Simulation summary

According to r2SCAN, Na3BiS4 (I-43m) has an electronic dielectric constant of 5.47, a minimum optical vibrational frequency of 46 cm⁻¹, a maximum zone-center phonon frequency with LO-TO splitting of 346 cm⁻¹ and a frequency ω for in-phase motion of sodium and its periodic copies of 123 cm⁻¹.
At the AM05 level, rutile stannic oxide (#136) (ε_biax = +1.5% in the (001) plane, all other strains zero) shows a strain energy of 5.790 meV atom⁻¹ and a mean in-plane normal stress in the tension-positive convention of 4.652 GPa.
According to r2SCAN, TlSr(CO₃)F (#187) has a magnetic moment per atom of 0.00 μB/atom.
At the r2SCAN level, ordered Ge₀.₇₅Si₀.₂₅O₂ (#154) shows a density ρ of 3.89 g/cm^3, a formation energy ΔEcp relative to the most competing phases of 51 meV atom⁻¹ and a crystal binding energy relative to isolated atoms of 5.32 eV/atom.
According to r2SCAN, CaAl2P2 (P63/mmc) has a density ρ of 2.43 g/cm^3, a formation energy ΔEcp relative to the most competing phases of 25 meV atom⁻¹ and a crystal binding energy relative to isolated atoms of 4.10 eV/atom.
At the r2SCAN level, PtAg (P4/mmm) (on the lattice of PtZn) shows a calculated band gap of 0.00 eV.
At the PBE level, B82 Ni₂In shows a magnetic moment per atom of 0.00 μB/atom.
According to r2SCAN+SOC, CaIn₂ (#194) has a volume per atom of 27.0 Å³ per atom.
According to PET-OMAD-S (machine-learned potential), TiCu₂Al (#99) has a volume per atom of 13.4 Å³ per atom. Experimentally, TiCu2Al (Fm-3m) has a volume of 13.66 Å³/atom (diffraction).
At the r2SCAN+U level, CeU₂O₆ (#164) shows a ΔHf of -3.73 eV/atom.
According to r2SCAN, PtCuAl2 (P3m1) has a longitudinal sound velocity vl (polycrystalline) of 4.747 km/s, a polycrystalline shear wave velocity of 2.294 km/s and an elastic Debye temperature θD of 315.3 K.
At the r2SCAN+rVV10 level, B1 yttrium monophosphide shows a density ρ of 4.38 g/cm^3, a formation energy ΔEcp relative to the most competing phases of -271 meV atom⁻¹, a crystal binding energy relative to isolated atoms of 5.83 eV/atom and an electronic DOS g(EF) of 0.08 per eV per atom. Experiment gives it a density of 4.32 g/cm³ (X-ray) and a cohesive energy of 1051 kJ/mol (heats of formation).
At the a switching path (energies and Berry phases in r2SCAN+rVV10) level, Ag₂CdO(CO₃) (#31) shows a theoretical polarization switching field of 4.4 MV/cm.
According to r2SCAN, NaIrSi (#198) has a ΔHf of -0.18 eV/atom.
At the PBE+D3(BJ) level, a two-dimensional crystal of zirconium monochloride (bilayer, 0° twist, Cl atop Zr) shows a bilayer E_bind per unit area of 0.323 J/m^2.
According to r2SCAN+rVV10, NbTeI₃ (#13) has a volume per atom of 35.7 Å³ per atom.
According to r2SCAN, Th(SO₄)₂ (#126) has a density ρ of 4.28 g/cm^3, a formation energy ΔEcp relative to the most competing phases of -300 meV atom⁻¹ and a crystal binding energy relative to isolated atoms of 5.40 eV/atom. Experimentally, Th(SO4)2 (phase not stated) has a density of 4.225 g/cm³ (290 K).
At the PBEsol level, SrGa2Al2 (I4/mmm) shows a line resistivity at 8 nm linewidth and 300 K (square cross-section) of 34.5 micro-ohm cm.
According to r2SCAN+rVV10, α-mercury(II) iodide (#137) has a volume per atom of 40.2 Å³ per atom. In the lab, HgI2 (P42/nmc) shows a volume of 39.46 Å³/atom (diffraction).
According to r2SCAN+rVV10, KOsO₄Cl (#216) has a ΔHf of -1.35 eV/atom.
According to HSE06, Rb2Mg2W3O12 (P213) has a calculated band gap of 6.05 eV.
At the r2SCAN level, ordered Hf₀.₅Zr₀.₅H (#47) shows a ΔHf of -0.47 eV/atom.
At the r2SCAN level, K₃NiSiO₅ (#7) shows a density ρ of 2.71 g/cm^3, a formation energy ΔEcp relative to the most competing phases of 34 meV atom⁻¹ and a crystal binding energy relative to isolated atoms of 4.63 eV/atom.
At the r2SCAN level, MgTi₂NH (#160) shows a magnetic moment per atom of 0.00 μB/atom.